Computed values

Crystal  Space group  System  Method  Remark  Result  expt.
C4H6FO6Tb  C2/m  -  r²SCAN+rVV10  4f levels left out  energy above hull (E_hull) 132 meV/atom; density 3.21 g cm⁻³  -
non-crystalline Se0.84As0.11Ge0.05  -  -  r²SCAN+rVV10  a learned potential made the glass  electronic dielectric constant ε_el 7.79; ε(0) 10.3  -
C5H8N6O  No. 2  -  r²SCAN+rVV10  -  stiffness coefficient c24 1.7 GPa; stiffness coefficient c25 6.0 GPa; stiffness coefficient c26 6.0 GPa; stiffness coefficient c34 8.5 GPa; stiffness coefficient c35 -4.8 GPa; stiffness coefficient c36 5.1 GPa  -
CoNiPt2  No. 65  -  r2SCAN  -  volume magnetization μ_0M 0.84 T; spin polarization ratio at the Fermi level -58 %  -
ZnIn2  Fm-3m  Hg substituting for In, 1 in 16  HSE06  -  ΔE_sub 0.01 eV  -
Ca2Nb2O7(110) grown on Gd2Sn2O7(110)  -  -  r²SCAN+rVV10  -  separation work 3.09 J/m^2; shortest distance across the interface 1.97 Å; interfacial dipole energy 0.13 eV  -
chalcopyrite MgSiP2  -  -1% [110] uniaxial strain  r2SCAN  -  cell parameter a 5.694 Å; lattice parameter c 10.27 Å; density 2.282 g cm⁻³; mean distance to the closest neighbouring atom 2.322 Å; minimum first-shell distance around Mg 2.535 Å; maximum first-shell bond length around magnesium 2.542 Å  unstrained MgSiP2 (chalcopyrite, I-42d): a = 5.718 Å (298 K), density = 2.296 g/cm³ (X-ray)
ordered ZnSe0.25S0.75  No. 215  selenium on the zinc site  r²SCAN with HSE06 band edges  -  double donor level (2+/1+) above E_v 0.34 eV; double donor level (2+/1+) below E_c 2.69 eV; donor level (1+/0) above E_v 0.78 eV; donor ionization energy (1+/0) 2.25 eV; acceptor ionization energy (0/1-) 2.10 eV; acceptor level (0/1-) below E_c 0.93 eV  -
KLaSe2  No. 166  -  r²SCAN+rVV10  -  magnetic moment per atom 0.00 μB per atom  -
CaYZnIn  P4mm  -  r2SCAN  -  volume-specific absorption cross-section σ_abs/V of a small sphere in H₂O (400–700 nm) 15 μm²/μm³; volume-specific absorption cross-section σ_abs/V of a small sphere in H₂O (700–1350 nm) 7.7 μm²/μm³  -
Ba4SrH4(CN2)3  No. 12  -  PBEsol ΔSCF, scaled to measurement  -  estimated energy of the first Ce³⁺ 4f–5d absorption band 3.11 eV  -
Rh4CuZnGa2  No. 123  P4/mmm chemical order, 33% hetero-pairs  vdW-DF-C09  doubtful: it includes the strain energy of another functional's geometry  total energy with respect to the P4/mmm configuration with 100% unlike-atom pairs 27.64 meV/atom  -
ScSiBi4  No. 11  -  r²SCAN+rVV10  -  magnetic moment per atom 0.00 μB per atom  -
V2Mn3Al  No. 123  -  r2SCAN  -  stiffness coefficient c11 160 GPa; stiffness coefficient c12 55.1 GPa; stiffness coefficient c13 43.9 GPa; stiffness coefficient c33 168 GPa; stiffness coefficient c44 96.0 GPa; stiffness coefficient c66 102 GPa  -
Na4Sn4(C2O4)3F6  P-1  -  r²SCAN + spin-orbit coupling  -  energy separation of the spin-split valence bands 0.00 meV; valence-band linear Rashba/Dresselhaus spin-splitting coefficient 0.00 eV Å; CB spin splitting 0.00 meV; spin-splitting coefficient α for conduction electrons 0.00 eV Å  -
C7H11N3O5  P21  -  r²SCAN+rVV10  -  bulk modulus B_0 17 GPa  -
K3Sc2AlSe6  C2/m  -  r²SCAN+rVV10  -  m_h* along a 0.51 m₀; hole effective mass along the b axis 0.58 m₀; hole effective mass m_h* normal to the (001) plane 4.3 m₀  -
Pt(111) grown on CuAu3(111)  -  -  r²SCAN+rVV10  -  separation work 3.51 J/m^2; shortest distance across the interface 2.70 Å; junction contact potential 0.630 eV  -
quadruple perovskite NaCu3Ru4O12  -  -  r2SCAN  -  magnetic moment per atom 0.30 μB per atom  -
ZrAl3-type Pd3Tl  -  -  r²SCAN + spin-orbit coupling  The undoped crystal's own electrons and holes change the coefficient by 10 μV/K or more up to 10²¹ per cm³ at 300 K, up to 10²¹ at 600 K and up to 10²¹ at 900 K, and the second set's often at heavier doping and lower temperature too. Those values, of which some even have their sign reversed, hang on the overlap, and on giving electrons and holes the same relaxation time  Seebeck coefficient at zero doping and 300 K with 1/τ(E) ∝ DOS(E) -23 μV/K; Seebeck coefficient at zero doping and 600 K with 1/τ(E) ∝ DOS(E) -39 μV/K; Seebeck coefficient at zero doping and 900 K with 1/τ(E) ∝ DOS(E) -44 μV/K  -
Sr3As2  No. 62  -  r²SCAN + spin-orbit coupling  -  bandgap (r2SCAN, SOC included) 1.20 eV  -
BiScO3  No. 161  scandium vacancy defect, Δμ at the growth limit of lowest defect ΔH_f  r²SCAN with HSE06 band edges  -  formation energy E_f of the defect with charge +1 for a Fermi level at the top of the valence band 3.12 eV; formation energy E_f of the defect with charge -3 for a Fermi level at the top of the valence band 7.43 eV  -
CuH3NCl  No. 199  neutral nitrogen vacancy defect, relative to the pure elements, supercell of 48 atoms  r2SCAN  -  energy of formation 4.25 eV  -
non-crystalline silicon lanthanum zirconium oxynitride (Si0.5La0.39Zr0.11O1.313N0.328)  -  -  r²SCAN+rVV10  a learned potential made the glass  harmonic phonon specific heat at 500 K 0.538 J/(g K); harmonic phonon specific heat at 600 K 0.563 J/(g K)  -
RuNbO4  No. 109  -  r2SCAN  -  Curie temp. 101 K; molecular-field ordering temperature 186 K; Weiss constant θ 186 K  -
TiV2  No. 139  (101)-oriented surface  r2SCAN  -  specific surface energy 2.22 J/m^2  -
C17H10N2O4  No. 2  -  r²SCAN+rVV10  -  closest C–H contact distance 1.08 Å; closest C–O contact distance 1.21 Å; nearest-neighbour spacing d(C–C) 1.38 Å; closest C–N contact distance 1.39 Å  -
ordered Hg0.125Cd0.875Te  No. 216  p-type conduction  r²SCAN + spin-orbit coupling  The undoped crystal's own electrons and holes change the coefficient by 10 μV/K or more up to 10¹⁸ per cm³ at 900 K, and the second set's often at heavier doping and lower temperature too. Those values hang on the gap, and on giving electrons and holes the same relaxation time. r2SCAN usually makes a gap too narrow. HSE06 gives these bands a gap of 1.00 eV  absolute Seebeck coefficient S(T = 900 K) at doping level N = 1e+18 cm⁻³ 267 μV/K; absolute Seebeck coefficient S(T = 900 K) at doping level N = 1e+19 cm⁻³ 412 μV/K; absolute Seebeck coefficient S(T = 900 K) at doping level N = 1e+20 cm⁻³ 228 μV/K; absolute Seebeck coefficient S(T = 900 K) at doping level N = 1e+21 cm⁻³ 82 μV/K  -
BaBiO(BO3)  Pnma  at 600 K  r2SCAN  -  median speed of the phonons responsible for heat conduction along the easiest heat-flow direction 1.6 km s⁻¹; median lifetime of heat-carrying phonons along the direction of highest thermal conductivity 3.4 ps  -
Al2(CN2)3  No. 167  cobalt at the aluminum position, reservoirs: phases into which the host would decompose  r²SCAN with HSE06 band edges  -  formation energy E_f of the defect with charge 0 for a Fermi level at the top of the valence band 0.78 eV; formation energy E_f of the defect with charge -1 for a Fermi level at the top of the valence band 2.99 eV; formation energy E_f of the defect with charge -2 for a Fermi level at the top of the valence band 7.16 eV  -
Ruddlesden-Popper Ba2SnO4  I4/mmm  at 600 K  r2SCAN  -  lattice thermal conductivity 3.0 W/(m·K); κ_L (isotopically pure) 3.0 W/(m·K); lattice thermal conductivity at a grain size of 100 nm 2.3 W/(m·K); phononic thermal diffusivity 1.2 mm²/s; isochoric heat capacity Cv 2.41 MJ/(m³ K); heat-capacity-weighted relative anharmonic linewidth (% of phonon frequency) 5.4  -
CuSi  No. 194  -  r2SCAN  -  V/N 13.8 Å³ per atom  -